DFT results

SnAgF5 (C2/c, monoclinic), tin-site indium by r2SCAN, against HSE06's band edges => deepest defect level measured from the nearest band edge 1.48 eV, acceptor level above the VBM 1.79 eV, classical carrier capture barrier ΔE_b 0.09 eV, E_peak of the acceptor emission 0.57 eV
pyrochlore Zr2La2O7 by vdW-DF-cx => K_0 168 GPa [experimental value: bulk modulus 168 GPa (powder, synchrotron XRD in a diamond anvil cell)]
TiZr2HfN (P4/mmm, tetragonal) by r²SCAN => electronic DOS at the Fermi energy 0.58 per eV per atom
PbAs4Se7 (P-3m1, trigonal) by r2SCAN+rVV10 => directionally averaged hole effective mass (harmonic mean) 0.455 m₀
ThCuNaTe3 (Cmcm, orthorhombic) by r2SCAN+rVV10 => conduction-band effective mass 0.86 m₀
ZnMgSrBaN (Pmmm, orthorhombic), superlattice, 1/1 stacking by HSE12 => N(E) within ~0.4 eV of E_F 0.531 states/eV per atom
NaInS2 (P-3m1) by HSE => theoretical bandgap 2.98 eV [experimental value: NaInS2 (R-3m): band gap 2.3 eV]
alpha-O (C2/m), started as C2/c by r2SCAN+D3(BJ) => mean atomic volume 17.4 Å³/atom
Ba3TeSe2 (P-3m1) by r2SCAN+rVV10 => distance to the convex hull 11 meV per atom, energy of cohesion 4.72 eV/atom, mass density 5.04 g/cm3, E_form (SOC) -2.288 eV/atom
Sc4AsS2 (Cmcm, orthorhombic) by r²SCAN => stiffness coefficient c11 170 GPa, stiffness coefficient c12 67.7 GPa, stiffness coefficient c13 61.3 GPa, stiffness coefficient c22 147 GPa, stiffness coefficient c23 74.2 GPa, stiffness coefficient c33 156 GPa
C6F8O4 (P-1, triclinic), at 3 GPa by r2SCAN+D3(BJ) => lowest Γ-point phonon frequency excluding acoustic modes (imaginary reported as negative) 71.29 cm⁻¹
Ni2La2Ge (C2/c, monoclinic) by r²SCAN => elastic shear modulus 28.6 GPa, E 77.1 GPa, Poisson ratio (ν) 0.35, mass density 7.70 g/cm3, bulk modulus B 83.3 GPa, A^U 0.37